DFT results

monoclinic Sc3Zr2Ni2 (C2/m) was studied in r2SCAN, where its shear modulus equals 36.5 GPa, its Young's modulus E equals 96.0 GPa, its Poisson coefficient equals 0.31, its volumetric mass density equals 5.25 g/cm^3, its bulk modulus (K) equals 85.4 GPa and its elastic anisotropy index Aᵁ equals 0.20.

RaSn3 (P63/mmc) was studied in r2SCAN, where its shear modulus equals 14 GPa and its Young's modulus E equals 38 GPa.

Within r2SCAN, trigonal Cs20P6TeCl14 (P-3) is found to have a shear modulus of 5 GPa and a Young's modulus E of 14 GPa.

LaY5S6 (C2/m) was studied in r2SCAN, where its shear modulus equals 45.6 GPa, its Young's modulus E equals 118 GPa, its Poisson coefficient equals 0.30, its volumetric mass density equals 4.92 g/cm^3, its bulk modulus (K) equals 96.6 GPa and its elastic anisotropy index Aᵁ equals 2.8.

In experiments on LaRu4P12 (Im-3), the bulk modulus is 172 GPa (filled skutterudite). LaRu4P12 (Im-3) was studied in r2SCAN, where its shear modulus equals 111 GPa, its Young's modulus E equals 274 GPa, its Poisson coefficient equals 0.24, its volumetric mass density equals 5.75 g/cm^3, its bulk modulus (K) equals 174 GPa and its elastic anisotropy index Aᵁ equals 0.00.

Within r2SCAN, tetragonal Np2Rh2In (P4/mbm) is found to have a shear modulus of 33.8 GPa, a Young's modulus E of 91.5 GPa, a Poisson coefficient of 0.35, a volumetric mass density of 12.3 g/cm^3, a bulk modulus (K) of 105 GPa and an elastic anisotropy index Aᵁ of 0.15.

Within r2SCAN, monoclinic CsCO2N6 (P21/c) is found to have a shear modulus of 4.4 GPa, a Young's modulus E of 11.9 GPa, a Poisson coefficient of 0.35, a volumetric mass density of 2.75 g/cm^3, a bulk modulus (K) of 12.2 GPa and an elastic anisotropy index Aᵁ of 4.3.

V12RuSi3 (Pmmm) was studied in r2SCAN, where its shear modulus equals 98.5 GPa, its Young's modulus E equals 256 GPa, its Poisson coefficient equals 0.30, its volumetric mass density equals 6.40 g/cm^3, its bulk modulus (K) equals 215 GPa and its elastic anisotropy index Aᵁ equals 0.04.

hexagonal ordered Ga0.2Al0.8N (P63mc) was studied in r2SCAN+rVV10, where its shear modulus equals 128 GPa and its Young's modulus E equals 319 GPa.

Within r2SCAN, cubic ThB6 (Pm-3m) is found to have a shear modulus of 131 GPa and a Young's modulus E of 323 GPa.

orthorhombic BaMg5In2 (Immm) was studied in r2SCAN, where its shear modulus equals 23.8 GPa, its Young's modulus E equals 58.5 GPa, its Poisson coefficient equals 0.23, its volumetric mass density equals 3.65 g/cm^3, its bulk modulus (K) equals 36.0 GPa and its elastic anisotropy index Aᵁ equals 0.66.

Within r2SCAN, SrZrN2 (R-3m) is found to have a shear modulus of 117 GPa, a Young's modulus E of 283 GPa, a Poisson coefficient of 0.21, a volumetric mass density of 5.89 g/cm^3, a bulk modulus (K) of 162 GPa and an elastic anisotropy index Aᵁ of 0.08.

Within r2SCAN, orthorhombic Bi2MnPtO8 (Cmmm) is found to have a shear modulus of 61.6 GPa, a Young's modulus E of 165 GPa, a Poisson coefficient of 0.34, a volumetric mass density of 8.84 g/cm^3, a bulk modulus (K) of 167 GPa and an elastic anisotropy index Aᵁ of 2.9.

cubic U4Tc7Si6 (Im-3m) was studied in r2SCAN, where its shear modulus equals 102 GPa, its Young's modulus E equals 259 GPa, its Poisson coefficient equals 0.26, its volumetric mass density equals 10.9 g/cm^3, its bulk modulus (K) equals 183 GPa and its elastic anisotropy index Aᵁ equals 0.00.

tetragonal TiNi4P2 (P42/mnm) was studied in r2SCAN, where its shear modulus equals 78.3 GPa, its Young's modulus E equals 209 GPa, its Poisson coefficient equals 0.33, its volumetric mass density equals 7.09 g/cm^3, its bulk modulus (K) equals 208 GPa and its elastic anisotropy index Aᵁ equals 0.19.

Within LDA, cubic YCu2Ga (Fm-3m) is found to have a shear modulus of 22 GPa and a Young's modulus E of 61 GPa.

Within r2SCAN+rVV10, triclinic C2H7O2N3 (P-1) is found to have a shear modulus of 11.8 GPa, a Young's modulus E of 30.7 GPa, a Poisson coefficient of 0.30, a volumetric mass density of 1.65 g/cm^3, a bulk modulus (K) of 23.8 GPa and an elastic anisotropy index Aᵁ of 2.1.

Within r2SCAN+rVV10, trigonal CsInO (P3121) is found to have a shear modulus of 10.8 GPa and a Young's modulus E of 26.8 GPa.

FeCrN2 (I-42d) was studied in r2SCAN, where its shear modulus equals 61.2 GPa, its Young's modulus E equals 166 GPa, its Poisson coefficient equals 0.36, its volumetric mass density equals 5.21 g/cm^3, its bulk modulus (K) equals 193 GPa and its elastic anisotropy index Aᵁ equals 0.39.

Experiment gives Mn4Nb2O9 (P-3c1) a density of 5.19 g/cm³ (298 K, X-ray density) and a bulk modulus of 145.9 GPa (powder, high-pressure synchrotron XRD). trigonal Mn4Nb2O9 (P-3c1) was studied in r2SCAN+U, where its shear modulus equals 53.6 GPa, its Young's modulus E equals 144 GPa, its Poisson coefficient equals 0.34, its volumetric mass density equals 5.20 g/cm^3, its bulk modulus (K) equals 154 GPa and its elastic anisotropy index Aᵁ equals 0.40.

Measurements on Co2SiO4 (Pnma) find a shear modulus of 62 GPa (olivine, single crystal, 298 K, isotropic average). Within r2SCAN+U, olivine Co2SiO4 is found to have a shear modulus of 62 GPa and a Young's modulus E of 163 GPa.

Within r2SCAN, double perovskite Ba2HoTaO6 is found to have a shear modulus of 91.9 GPa, a Young's modulus E of 230 GPa, a Poisson coefficient of 0.25, a volumetric mass density of 7.92 g/cm^3, a bulk modulus (K) of 156 GPa and an elastic anisotropy index Aᵁ of 0.24.

Within r2SCAN, orthorhombic BaB4Se7 (Pmn21) is found to have a shear modulus of 42.6 GPa, a Young's modulus E of 102 GPa, a Poisson coefficient of 0.20, a volumetric mass density of 5.10 g/cm^3, a bulk modulus (K) of 55.8 GPa and an elastic anisotropy index Aᵁ of 0.17.

triclinic C9H6DyN3O7 (P-1) was studied in r2SCAN+rVV10, where its shear modulus equals 15.2 GPa, its Young's modulus E equals 39.5 GPa, its Poisson coefficient equals 0.30, its volumetric mass density equals 2.74 g/cm^3, its bulk modulus (K) equals 25.0 GPa and its elastic anisotropy index Aᵁ equals 3.9.